Computed values

[Boltzmann equation in r2SCAN] CdZnTe2 [I-42d]: ratio of κ_L in the most conductive direction to that in the least conductive at room temperature (Boltzmann transport, r²SCAN) = 1.09, minimum principal component of κ_ph(300 K) from the BTE at the r²SCAN level = 5.20 W m⁻¹ K⁻¹, mode-averaged phonon linewidth normalized by frequency at room temperature with the r2SCAN meta-GGA = 1.4 %, κ_l,avg (300 K, phonon BTE, r2SCAN) = 5.51 W m⁻¹ K⁻¹ [experiment: Cd0.5Zn0.5Te (alloy, F-43m): thermal conductivity 2.473 W/(m K) (295 K, photopyroelectric diffusivity and effusivity)]
[Boltzmann equation in r2SCAN] GaAl7O12 [R-3]: ratio of κ_L in the most conductive direction to that in the least conductive at room temperature (Boltzmann transport, r²SCAN) = 1.11, minimum principal component of κ_ph(300 K) from the BTE at the r²SCAN level = 18.55 W m⁻¹ K⁻¹, mean phonon Γ/ω at room temperature (r2SCAN BTE) = 0.88 %, mean phonon thermal conductivity at room temperature calculated with the r2SCAN functional = 19.2 W m⁻¹ K⁻¹
[Boltzmann equation in r2SCAN+rVV10] Hg3CdTe4 [P-43m] (remark: without scattering by electrons): ratio of κ_L in the most conductive direction to that in the least conductive at room temperature (Boltzmann transport, r²SCAN) = 1.00, minimum principal component of κ_ph(300 K) from the BTE at the r²SCAN level = 0.57 W m⁻¹ K⁻¹, direction-averaged lattice thermal conductivity κ_L at room temperature from dispersion-corrected r2SCAN = 0.57 W m⁻¹ K⁻¹